compound; symmetry; system; expt.; method; remark; result
Mg3Pb3Se2Te4; P3m1; -; -; GGA-PBEsol; -; formation enthalpy -0.57 eV per atom
LaYPtZn; Amm2; -; -; r²SCAN; -; "elastic stiffness C44 16.1 GPa; elastic stiffness C55 25.5 GPa; elastic stiffness C66 32.1 GPa"
Mg2Pd5Te; Pbam; -; -; r²SCAN; -; "mean atoms-in-molecules (AIM) charge on Mg 1.61 e; mean atoms-in-molecules (AIM) charge on Pd -0.64 e; mean atoms-in-molecules (AIM) charge on Te -0.01 e"
Ca3Mn3N5; P-1; -; -; r²SCAN; -; maximum sphere-projected spin moment 3.27 μB
Pr2Zn6Ge3 (11-21) surface; P-62m; top layer half a plane of Zn, then Ge; -; r²SCAN; -; work function 4.41 eV
CsNaCd2As2; P-3m1; -; -; GGA-PBEsol; -; cell volume per atom 27.2 Å³/atom
copper chromium diselenide (CuCrSe2); R3m; (10-11) surface, top layer Se, then Cr, from the bulk band edges; -; r²SCAN; -; surface ionization potential 5.44 eV
MnCo2Ga8; Cmmm; -; -; r²SCAN; -; "elastic stiffness C11 170 GPa; elastic stiffness C12 60.3 GPa; elastic stiffness C13 8.3 GPa; elastic stiffness C22 223 GPa; elastic stiffness C23 65.0 GPa; elastic stiffness C33 185 GPa"
SrLaAgGe; F-43m; -; -; r²SCAN; -; "average atomic basin volume of strontium from Bader analysis 19.4 Å³; average atomic basin volume of lanthanum from Bader analysis 25.0 Å³; average atomic basin volume of silver from Bader analysis 30.5 Å³; average atomic basin volume of germanium from Bader analysis 35.6 Å³"
Ta4Mo3Fe (111) surface; Pmmm; -; -; r²SCAN; -; work function 4.35 eV
Cs3RbK4I8; R-3m; -; -; r²SCAN+rVV10; -; "abs(C_Q) for Rb 4.31 MHz; highest nuclear quadrupole resonance frequency of rubidium 2.15 MHz"
Sc3AlO6; R3; -; -; r²SCAN; -; "mass density 3.97 g/cm^3; signed distance to the hull of all other phases (positive above) 69 meV/atom; E_coh per atom 6.92 eV per atom"
RbBiCo2Cl8; R-3; -; -; r²SCAN+U+rVV10; -; VB1–VB2 splitting in the spin channel of the VBM 0.06 eV
Ba2RhIrZn6; R-3m; -; -; r²SCAN; -; mass density 7.18 g/cm^3
LaCuO3; Pbcm; -; -; SevenNet-l3i5 (machine-learned potential); -; formation enthalpy -2.04 eV per atom
Cr3Pd2; C2/m; -; -; r²SCAN; -; cell volume per atom 14.4 Å³/atom
Zr2Ir2Sn; P4/mbm; -; -; r²SCAN; -; "ratio of absorption cross-section to particle volume for a small sphere suspended in water at wavelengths of 400 to 700 nm 11 μm²/μm³; ratio of absorption cross-section to particle volume for a small sphere suspended in water at wavelengths of 700 to 1350 nm 4.4 μm²/μm³"
Fe2P-type Pt2Ge; -; -; -; HSE; -; density of states within about 0.2 eV of the Fermi energy 0.157 states/eV per atom
ScInS3; Cmc21; -; -; r²SCAN and r²SCAN+rVV10; -; "ε_∞ 6.19; phonon contribution to the static permittivity 6.04; optical index n 2.49; birefringence 0.392; sub-bandgap reflectance 0.182; electronic contribution to the polarizability 17.6 Å³ per formula unit"
a-Sn–Ga–Zn–In–O (17.9 at.% Sn, 9.5 at.% Ga, 8.8 at.% Zn, 1.9 at.% In and 61.8 at.% O); -; -; -; r²SCAN+rVV10; a learned potential made the glass; "harmonic vibrational heat capacity per unit mass at 500 K 0.487 J g⁻¹ K⁻¹; harmonic vibrational heat capacity per unit mass at 600 K 0.503 J g⁻¹ K⁻¹"
hafnium trisulphide (HfS3); P21/m; -; -; HSE06, with r²SCAN's spin-orbit correction; -; computed bandgap of the photodiode absorber 1.96 eV
C8H9N3O; P-1; -; -; r²SCAN+rVV10; -; "elastic stiffness C11 20.8 GPa; elastic stiffness C12 3.0 GPa; elastic stiffness C13 4.3 GPa; elastic stiffness C22 47.6 GPa; elastic stiffness C23 7.0 GPa; elastic stiffness C33 32.6 GPa"
LaCu2BiO2Se2; P4mm; Cd substituting for Bi, 1 in 4; -; r²SCAN+SOC; doubtful: it includes the strain energy of another functional's geometry; substitution energy E_sub -0.22 eV
Li2IrGa (110) surface; F-43m; -; -; r²SCAN; -; work function 3.69 eV
SrSnSi3O9; P-6c2; Al-on-Sn substitution; -; r²SCAN with HSE06 band edges; further charges may be stable; "E(0/-1) - E_VBM 1.89 eV; E_CBM - E(0/-1) 3.83 eV"
AgNi2F6; P42/mnm; -; -; r²SCAN+U; -; effective mass of holes in the a–b plane 34 m_e
Zr6CoAs2; P-62m; -; -; r²SCAN with the coupling to phonons; -; linear specific heat coefficient γ_el (r2SCAN, incl. any SOC correction) 23.43 mJ/(mol K²)
hexagonal C(0001)/cubic RbH(100) stack; -; -; -; r²SCAN+rVV10; -; "minimum distance across the interface d_min 3.53 Å; interfacial dipole 0.901 eV"
tetragonal CaO2(001)/cubic Cu3VS4(100); -; -; -; r²SCAN+rVV10 with HSE06 band edges; -; "VBO (CaO2 relative to Cu3VS4) -0.89 eV; CBO (CaO2 relative to Cu3VS4) 2.21 eV"
Pd3Cu2Zn4; C2/m; -; -; r²SCAN; -; "Pd 4d partial density of states at the Fermi level per eV per Pd atom 0.18; Cu 3d partial density of states at the Fermi level per eV per Cu atom 0.080; Zn 3d partial density of states at the Fermi level per eV per Zn atom 0.007"
fluorite-type CoSi2; Fm-3m; -; volume 12.87 Å³/atom (diffraction); DFT-LDA; -; cell volume per atom 12.3 Å³/atom
Sc6FeSe2 (10-10) surface; P-62m; 19.0 Å thick film; -; HISS; doubtful: the cells may differ in a second way, such as a distortion that only some of them made, so their differences needn't come from the stated change; density of states within about 0.2 eV of the Fermi energy 0.545 states/eV per atom